{"formula": "InAs (zincblende, F-43m, 8 atoms per cell)", "source": "experimental", "unit cell volume": "222.4 Å³, or 27.80 Å³ per atom"}
{"formula": "Tb (α, hcp, P63/mmc, 2 atoms per cell)", "source": "experimental", "unit cell volume": "63.94 Å³, or 31.97 Å³ per atom"}
{"formula": "FeWCl5 (C2/c, Z = 8, 298 K, diffraction)", "source": "experimental", "unit cell volume": "1244 Å³, or 22.21 Å³ per atom"}
{"formula": "EuRu2As2 (I4/mmm, Z = 2, polycrystal, powder XRD)", "source": "experimental", "unit cell volume": "187.6 Å³, or 18.76 Å³ per atom"}
{"formula": "As2Pb2O5 (P21/c, 36 atoms per cell, diffraction)", "source": "experimental", "unit cell volume": "621.3 Å³, or 17.26 Å³ per atom"}
{"formula": "Cd4GeSe6 (Cc, 44 atoms per cell, 293 K, diffraction)", "source": "experimental", "unit cell volume": "1156 Å³, or 26.27 Å³ per atom"}
{"formula": "LuBi2IO4 (P4/mmm, 8 atoms per cell, diffraction)", "source": "experimental", "unit cell volume": "143.1 Å³, or 17.89 Å³ per atom"}
{"formula": "LiAlSiO4 (R3, hexagonal axes, Z = 18, diffraction)", "source": "experimental", "unit cell volume": "1434 Å³, or 11.38 Å³ per atom"}
{"formula": "MnNi3 (alloy, Pm-3m, Z = 1, Room-temperature XRD)", "source": "experimental", "unit cell volume": "46.09 Å³, or 11.52 Å³ per atom"}
{"formula": "V (Im-3m, 2 atoms per cell, polycrystal, from Archimedes density)", "source": "experimental", "unit cell volume": "27.87 Å³, or 13.94 Å³ per atom"}
{"formula": "Mn(BiTe2)2 (R-3m, hexagonal axes, Z = 3, 295 K, X-ray powder diffraction)", "source": "experimental", "unit cell volume": "662.2 Å³, or 31.53 Å³ per atom"}
{"formula": "Ca2CoSi2O7 (P-421m, 24 atoms per cell, diffraction)", "source": "experimental", "unit cell volume": "309 Å³, or 12.87 Å³ per atom"}
{"formula": "TbVO4 (tetragonal zircon, I41/amd, 24 atoms per cell, diffraction)", "source": "experimental", "unit cell volume": "326.7 Å³, or 13.61 Å³ per atom"}
{"formula": "HgBa2CuO4 (P4/mmm, 8 atoms per cell)", "source": "experimental", "unit cell volume": "142.9 Å³, or 17.86 Å³ per atom"}
{"formula": "NiSn2Au (P-3m1, Z = 1, single crystal, X-ray diffraction)", "source": "experimental", "unit cell volume": "77.95 Å³, or 19.49 Å³ per atom"}
{"formula": "LaSi2 (ThSi2 type, I41/amd, 12 atoms per cell)", "source": "experimental", "unit cell volume": "250.5 Å³, or 20.88 Å³ per atom"}
{"formula": "MnSi (B20, P213, Z = 4, polycrystal, XRD Rietveld refinement)", "source": "experimental", "unit cell volume": "94.76 Å³, or 11.84 Å³ per atom"}
{"formula": "Fe5SiB2 (Cr5B3 type, I4/mcm, 32 atoms per cell)", "source": "experimental", "unit cell volume": "316.7 Å³, or 9.90 Å³ per atom"}
{"formula": "MnS (α, NaCl type, Fm-3m, 8 atoms per cell)", "source": "experimental", "unit cell volume": "142.7 Å³, or 17.84 Å³ per atom"}
{"formula": "C7H8AgN5O3 (P-1, Z = 2, 298 K, diffraction)", "source": "experimental", "unit cell volume": "480.2 Å³, or 10.00 Å³ per atom"}
{"formula": "MgCr2O4 (spinel, Fd-3m, Z = 8, 298 K)", "source": "experimental", "unit cell volume": "574.3 Å³, or 10.25 Å³ per atom"}
{"formula": "C22H20N2O3 (P1, 47 atoms per cell, 150 K, diffraction)", "source": "experimental", "unit cell volume": "458.7 Å³, or 9.76 Å³ per atom"}
{"formula": "CdH7C3NO6 (Pna21, Z = 4, 100 K, diffraction)", "source": "experimental", "unit cell volume": "720.9 Å³, or 10.01 Å³ per atom"}
{"formula": "ErMnO3 (P63cm, Z = 6, polycrystal, X-ray diffraction)", "source": "experimental", "unit cell volume": "369.4 Å³, or 12.31 Å³ per atom"}